AgK2P (space group Cmcm) / r²SCAN+rVV10 shifted to the HSE06 gap / refractive index extrapolated to infinite wavelength 2.52 / ε∞ 6.34 / index of refraction at 589 nm 3.08 / Δn (long-wavelength limit) 0.446 / optical birefringence at 589 nm 0.968 / photon energy hν at the 1 per micron onset of direct absorption 2.20 eV
KZnPO4 (space group Pna21) / r²SCAN / ferroelectric switching barrier (upper bound) 66.6 meV/atom / polar well depth ΔE per atom (upper bound) 16.6 meV/atom / E_nonpolar − E_polar 16.6 meV/atom
In4P6S18 (space group P21/c) / r²SCAN+rVV10 / avg. Bader charge (In) 1.41 e / avg. Bader charge (P) 1.33 e / avg. Bader charge (S) -0.76 e
Ta2MgO6 (space group Pbcn) / HSE06 / theoretical smallest direct gap 4.88 eV / theoretical fundamental gap including spin–orbit effects 4.72 eV / ρ_calc 7.93 g/cc / formation energy with respect to competing phases -35 meV/atom [experiment: Ta2MgO6 (P42/mnm): optical gap = 4.28 eV (at an unstated temperature, from the absorption edge in transmission, on a single crystal)]
ScNi4P3 (space group P4/mmm) / r²SCAN / nearest-neighbour P–P distance 2.20 Å / Ni–P nearest-neighbor distance 2.21 Å / Sc–P nearest-neighbor distance 2.85 Å
Ga3Pt4Sr2P (space group P-4m2) / r²SCAN / CIELAB lightness L* 82 / CIE 1976 a* coordinate 1 / yellowness (b*) 8 / chroma C* 8
Zn2AuCdY4 (space group Pmm2) / PBEsol / average DOS within approximately ±0.2 eV of the Fermi level 0.905 states/eV per atom
In2PbTl2Cl6 (space group C2/m) / r²SCAN+rVV10 / V/N 33.0 Å³/atom
Pd9Co2Mn (space group P4/mmm), in the MnCo2Ni9 lattice / PBEsol / average DOS within approximately ±0.4 eV of the Fermi level 1.128 states/eV per atom / degree of spin polarisation around EF -15.23 % / modulus of rigidity (Hill average) 203.7 GPa / Hill Young's modulus EH 554.5 GPa / elastic stiffness coefficient c11 818.3 GPa / elastic stiffness coefficient c12 611.2 GPa
IrTa3Zr2 (0001) surface (space group P63/mmc), outermost layer Zr, subsurface 3 Ta / r²SCAN / work function Φ 3.04 eV
TlMgVO4 (space group F-43m) / r²SCAN shifted to the HSE06 gap / refractive index extrapolated to infinite wavelength 1.80 / ε∞ 3.22 / index of refraction at 589 nm 1.84 / Abbe no. 24 / photon energy hν at the 1 per micron onset of direct absorption 5.02 eV / theoretical absorption onset relative to the band gap 0.00 eV
C12H8O2N4 (space group C2/m) / r²SCAN+rVV10 / K/μ 2.44 / longitudinal sound velocity 3.96 km/s / sound velocity vT (shear mode) 2.04 km/s / average sound velocity 2.28 km/s / Debye temperature 323 K / minimum lattice thermal conductivity κ_min 1.0 W/(m K)
PbSe (space group Cmcm) / r²SCAN shifted to the HSE06 gap with spin–orbit coupling / refractive index n along [100] at λ = 589 nm 4.79 / n (E ∥ b, λ = 589 nm) 4.23 / refractive index at 589 nm for light polarized along c 4.86 [experiment: PbSe (Fm-3m): refractive index = 4.64 (at 826.6 nm), refractive index = 4.6 (at 3000 nm)]
Ga2InSb3 (space group Cc), temperature: 300 K / r²SCAN+rVV10 / median mean free path of heat carriers 340 nm / median heat-carrier speed 2.1 km/s / τ_median of heat-conducting phonons 150 ps
Y3Ru2Pt (space group P4/mmm) / r²SCAN / g(EF) 0.37 per eV per atom
BaBeC2N4 (space group Pnma) / G0W0@r²SCAN / offset of the lowest direct bandgap above the fundamental bandgap in one-shot GW before excitonic corrections 0.02 eV
MgIn2Sn5 (space group Imm2) / r²SCAN / EFG Vzz (Mg) 0.13 ×10²¹ V/m² / (Vxx − Vyy)/Vzz at the Mg site 0.78 / Mg quadrupolar coupling magnitude 0.626 MHz / highest pure quadrupole resonance frequency of magnesium 0.172 MHz
KAlSe2 (space group I-42d) / HSE06 / formation energy from the elements -1.25 eV/atom
In0.875Ga0.125As/InAs0.375P0.625 on AlAs0.4375Sb0.5625(001) / HSE06 with spin–orbit coupling / conduction band discontinuity ΔEc (positive if higher in the second layer) 0.288 eV / valence band discontinuity ΔEv (positive if higher in the first layer) 0.296 eV / theoretical bandgap of the first layer 0.359 eV / theoretical bandgap of the second layer 0.943 eV
CrVO4-type InPO4, temperature: 600 K / r²SCAN / cubic-to-harmonic force ratio in percent at classical thermal displacements 17 / percentage contribution of four-phonon processes to the scattering of heat-carrying phonons 12 / percentage of lattice thermal conductivity from wave-like tunnelling 7
Ag2B2SeS3 (space group C2), free carriers (electrons) / HSE06 with spin–orbit coupling / maximum S²σ/τ at 300 K for abs(S) ≥ 100 μV/K 2.5 ×10¹⁰ W/(m K² s) / maximum S²σ/τ at 600 K for abs(S) ≥ 100 μV/K 7.4 ×10¹⁰ W/(m K² s) / maximum S²σ/τ at 900 K for abs(S) ≥ 100 μV/K 27 ×10¹⁰ W/(m K² s)
Zr2Mg2Sc (space group I4/mmm) / r²SCAN / elastic constant C11 104 GPa / elastic constant C12 39.0 GPa / elastic constant C13 49.8 GPa / elastic constant C33 86.8 GPa / elastic constant C44 55.1 GPa / elastic constant C66 24.2 GPa
Pd4ScSb (space group C2/m) / r²SCAN / elastic constant C46 -11.3 GPa
Pt4PdZr (space group Cmcm) / r²SCAN / average Bader volume of Zr 11.4 Å³ / average Bader volume of Pd 14.8 Å³ / average Bader volume of Pt 17.3 Å³